Simulation summary

We ran r2SCAN on SrMgPdZn intermetallic (R3m) and found that its atomic volume is 24.5 Å³/atom.
We ran LAK on Ba<sub>2</sub>SH<sub>2</sub> (I4/mmm) and found that its atomic volume is 23.6 Å³/atom.
When NaLi<sub>2</sub>InBr<sub>6</sub> (sodium lithium indium bromide) (R3) is calculated with r2SCAN+rVV10, the atomic volume is 25.8 Å³/atom.
When Cs<sub>2</sub>SiH<sub>6</sub> (Fm-3m) is calculated with LDA, the atomic volume is 15.2 Å³/atom.
We ran r2SCAN on La<sub>2</sub>Ni<sub>3</sub>Zn<sub>2</sub> intermetallic (C2/m) and found that its atomic volume is 18.2 Å³/atom.
We ran GFN1-xTB (tight binding) on Ga<sub>3</sub>BP<sub>4</sub> (P-4m2) and found that its atomic volume is 19.8 Å³/atom.
When N<sub>2</sub>H<sub>8</sub>AtCl (F-43m) is calculated with PBEsol+SOC, the atomic volume is 11.7 Å³/atom.
We ran r2SCAN+U on Ca2BiCrO6 (P21/m) and found that its atomic volume is 12.2 Å³/atom.
We ran r2SCAN+D3(BJ)-ATM on BaAg<sub>2</sub>Sn<sub>3</sub> intermetallic (P6/mmm) and found that its atomic volume is 26.6 Å³/atom.
We ran r2SCAN on Gd<sub>2</sub>Ta<sub>2</sub>O<sub>7</sub>Cl<sub>2</sub> (C2/m) and found that its atomic volume is 14.3 Å³/atom.
We ran r2SCAN on Sr<sub>2</sub>La<sub>2</sub>MgTi<sub>3</sub>O<sub>12</sub> (P2<sub>1</sub>/c) and found that its atomic volume is 12.1 Å³/atom.
When Cu<sub>3</sub>PdBr<sub>8</sub> (copper palladium bromide) (C2/m) is calculated with r2SCAN+U+rVV10, the atomic volume is 25.7 Å³/atom.
We ran r2SCAN on SrAl<sub>3</sub>Ge<sub>2</sub> (strontium aluminum germanide) (C2/m) and found that its atomic volume is 23.4 Å³/atom.
We ran r2SCAN on SrMgCu<sub>2</sub>Si<sub>2</sub> (strontium magnesium copper silicide) (P-3m1) and found that its atomic volume is 18.2 Å³/atom.
We ran r2SCAN on LuVCo<sub>4</sub> intermetallic (F-43m) (remark: doubtful) and found that its atomic volume is 13.6 Å³/atom.
We ran r2SCAN on In<sub>3</sub>P<sub>2</sub>Sb (I-4m2) (at 2 GPa) and found that its atomic volume is 27.8 Å³/atom.
When Zr<sub>2</sub>Nb intermetallic (I4/mmm) is calculated with WC, the atomic volume is 20.5 Å³/atom.
When Cs2RbKH4 (P4/mmm) is calculated with HSE06, the atomic volume is 29.5 Å³/atom.
We ran r2SCAN on Zr<sub>3</sub>AlC<sub>2</sub> MAX phase and found that its atomic volume is 16.0 Å³/atom.
When unstrained C6H4S4 (P21/c) is measured, the volume is 13.85 Å³/atom (98 K, diffraction). When α-tetrathiafulvalene (C<sub>6</sub>H<sub>4</sub>S<sub>4</sub>) (P2<sub>1</sub>/c) ((001) biaxial strain, ε = +0.5%) is calculated with r2SCAN+D3(BJ), the atomic volume is 13.6 Å³/atom.
When Mg<sub>2</sub>AgIn intermetallic (P4/mmm) is calculated with r2SCAN, the atomic volume is 20.3 Å³/atom.
When FeNi<sub>2</sub>Au intermetallic (R-3m) ((0001) biaxial strain, ε = -0.75%) is calculated with r2SCAN, the atomic volume is 12.9 Å³/atom.
When Pb3Sn2HgTe6 (C2/m) is calculated with PBEsol, the atomic volume is 31.5 Å³/atom.
When K<sub>2</sub>Ni<sub>9</sub>In<sub>2</sub>Sn<sub>5</sub> intermetallic (P-3m1) is calculated with r2SCAN+rVV10, the atomic volume is 18.6 Å³/atom.